## monoclinic UFeCsN3 (space group P21/m)
r²SCAN results
formation enthalpy: -0.82 eV atom⁻¹

## tetragonal dicobalt phosphide (Co2P) (space group I4/mmm)
GGA-PBEsol results
volume per atom: 11.0 A^3/atom
experiment: Co2P (Pnma): volume = 10.92 Å³/atom (diffraction)

## orthorhombic AlPSe2S2 (space group P222), n-type carriers
r2SCAN + spin-orbit coupling results
Seebeck coefficient (1e+18 cm⁻³ doping, 600 K): -660 μV/K
Seebeck coefficient (1e+19 cm⁻³ doping, 600 K): -462 μV/K
Seebeck coefficient (1e+20 cm⁻³ doping, 600 K): -270 μV/K
Seebeck coefficient (1e+21 cm⁻³ doping, 600 K): -100 μV/K

## orthorhombic NbZrB3 (space group Cmcm)
r²SCAN results
net magnetic moment μ: 0.00 μB per atom

## SrCaZnSbAs (space group Cmc21)
r2SCAN+rVV10 results
√⟨u_a²⟩ of Zn at 298 K: 0.093 Å
rms displacement of Zn along the b axis at 298 K: 0.119 Å
rms thermal displacement of Zn atoms parallel to c at 298 K: 0.124 Å
√⟨u_a²⟩ of Sb at 298 K: 0.089 Å
rms displacement of Sb along the b axis at 298 K: 0.087 Å
rms thermal displacement of Sb atoms parallel to c at 298 K: 0.104 Å

## monoclinic PuLa2K3S6 (space group C2/m)
r2SCAN+rVV10 results
occupation n_5f per Pu atom: 5.3
centroid of the occupied Pu 5f PDOS (E_VBM = 0): -0.54 eV
occupation n_3p per S atom: 4.9
centroid of the occupied S 3p PDOS (E_VBM = 0): -2.48 eV

## tetragonal NbHfPb2O6 (space group I4mm)
GGA-PBEsol results
formation enthalpy: -2.28 eV atom⁻¹

## monoclinic NiCoAs4 (space group P2/m)
r²SCAN results
C46: 2.0 GPa

## orthorhombic AgNi3 (space group Pmm2)
PBEsol+DMFT results
maximum long-time d-shell magnetic moment in the paramagnetic phase: 0.415 μ_B
largest instantaneous d-shell magnetic moment: 1.028 μ_B
quasiparticle mass enhancement 1/Z: 2.734

## tetragonal Au2YSi2 (space group I4/mmm)
r²SCAN results
rms vibrational amplitude of yttrium along a single axis at T = 0 K: 0.042 Å
rms vibrational amplitude of gold along a single axis at T = 0 K: 0.037 Å
rms vibrational amplitude of silicon along a single axis at T = 0 K: 0.050 Å

## hexagonal GaInSb (space group P63/mmc)
rSCAN results
volume per atom: 24.4 A^3/atom

## tetragonal ordered BaCu2Sn0.5Ge1.5 (space group P-4m2)
r²SCAN results
ε_1 at 633 nm: -4.9
imaginary permittivity ε″ at 633 nm: 9.3

## trigonal AlPt3O2(01-12) slab (space group P-3m1)
r²SCAN results
surface energy: 1.60 J m⁻²

## GaNbO4 (space group C2/m), N on O's site, site 4i at 0.36 0 0.3
r2SCAN with HSE06 band edges results
0–0 transition energy for electron capture starting from charge state 0: 2.92 eV
reorganisation energy λ for electron capture by a centre of charge 0: 1.10 eV
mean energy of the phonons coupled to electron capture by a center of charge 0: 60 meV
Huang–Rhys factor (lower bound) for electron capture in the 0 charge state: 18.2
classical barrier for nonradiative electron capture in the 0 charge state: 0.75 eV
photoluminescence peak energy for radiative recombination of a conduction-band electron with the defect in charge state 0: 1.82 eV

## trigonal ordered Hf1.5Zr0.5CTe (space group P3m1)
r²SCAN results
remark: metallic, and in good metals electrons carry most of the heat
Pugh's ratio B/G: 1.45
longitudinal sound velocity: 5.18 km s⁻¹
shear wave velocity: 3.10 km s⁻¹
mean acoustic wave velocity: 3.43 km s⁻¹
Debye temp.: 392 K
theoretical minimum κ_L: 0.93 W m-1 K-1

## corundum-type Nb2Mg4O9, Mg/Nb site exchange, charge: 0
r²SCAN results
energy required to interchange two atoms on nearby lattice sites: 1.82 eV